SnInPtCa (Amm2); DFT-r2SCAN; lightness in the CIE L*a*b* color space 77; CIE a* 1; CIELAB b* 0.00; C* (CIELAB color) 1
HfSc₂Ag₂S₆ (P3̄1m); r²SCAN + spin-orbit coupling (remark: The undoped crystal's own electrons and holes change the coefficient by 10 μV/K or more up to 10¹⁸ per cm³ at 900 K, and the second set's often at heavier doping and lower temperature too. Those values hang on the gap, and on giving electrons and holes the same relaxation time. r2SCAN usually makes a gap too narrow. HSE06 gives these bands a gap of 1.82 eV); intrinsic thermopower at 600 K 118 μV/K; intrinsic thermopower at 900 K 108 μV/K
Cr₆C₂N (P3̄1m), (0001) surface plane, top layer half a layer of N, then 2 Cr; DFT-r2SCAN; shift of the outer N atoms toward the vacuum, relative to the slab midplane -0.22 Å
Bi₁₂Rh₄Sr (Im3̄); r²SCAN+rVV10 (remark: metallic, and in good metals electrons carry most of the heat); Pugh ratio (K/G) 2.22; longitudinal sound velocity 3.46 km/s; S-wave velocity VS 1.83 km/s; Debye velocity 2.05 km/s; Debye temp. 203 K; glass limit of κ_lat 0.44 W/mK
Hg₂Mg₂Te₃Se (Pm); DFT-r2SCAN; mean atomic volume 32.7 Å^3/atom
CdY₂Cl₈ (C2/m); DFT-HSE06; theoretical Eg^dir 5.17 eV; theoretical Eg^SOC 5.02 eV
Cu2CdSiSe2S2 (Fmm2); DFT-r2SCAN; F_vib(50 K) 35 meV atom⁻¹; F_vib(100 K) 31 meV atom⁻¹; F_vib(200 K) 11 meV atom⁻¹; F_vib(298 K) -19 meV atom⁻¹; F_vib(600 K) -153 meV atom⁻¹; F_vib(1000 K) -388 meV atom⁻¹
Ti₂O₃ (titanium(III) oxide) (C2/c); r²SCAN+U; ρ 4.40 g/cm^3; vs experimental value: Ti2O3 (R-3c): density = 4.486 g/cm³ (298 K)
Na2CdSi2S6 (Cc); DFT-r2SCAN; average QTAIM charge of Na 0.88 e; average QTAIM charge of Cd 0.94 e; average QTAIM charge of Si 2.69 e; average QTAIM charge of S -1.35 e
FeLa₄Sb₂Se₁₀ (Pbcm); DFT-r2SCAN; lattice parameter a 15.702 Å; b 7.995 Å; lattice parameter c 13.938 Å; vs experimental value: a = 15.596, b = 7.869, c = 13.96 Å (293 K, diffraction, on the paper's own axes)
Pd8Bi2S (Immm); DFT-HSE06; theoretical Eg 0.00 eV
YSeCl (Pmmn); r²SCAN+rVV10; energy above the ground-state hull 11 meV atom⁻¹; cohesive energy per atom 5.20 eV/atom; ρ 3.94 g/cm^3
Zn₄CdS₅ (Cm), neutral H interstitial, 30-atom cell; DFT-r2SCAN; cell spin magnetic moment 0.926 μB; largest atomic spin magnetic moment 0.167 μB
RhZnF₆ (P3̄1c); DFT-HSE06; size of the largest magnetic moment inside any rhodium atomic sphere 0.62 μB
YInS2 (R3m); r²SCAN + spin-orbit coupling; electrical conductivity per relaxation time σ/τ of the undoped material at 600 K 0.00013 ×10¹⁸ per Ω m s; electrical conductivity per relaxation time σ/τ of the undoped material at 900 K 0.0094 ×10¹⁸ per Ω m s
ScPd2Zn3 (P6/mmm), (10-10) surface, ending in half a plane of Pd over 2 Zn; DFT-r2SCAN; vacuum work function 4.35 eV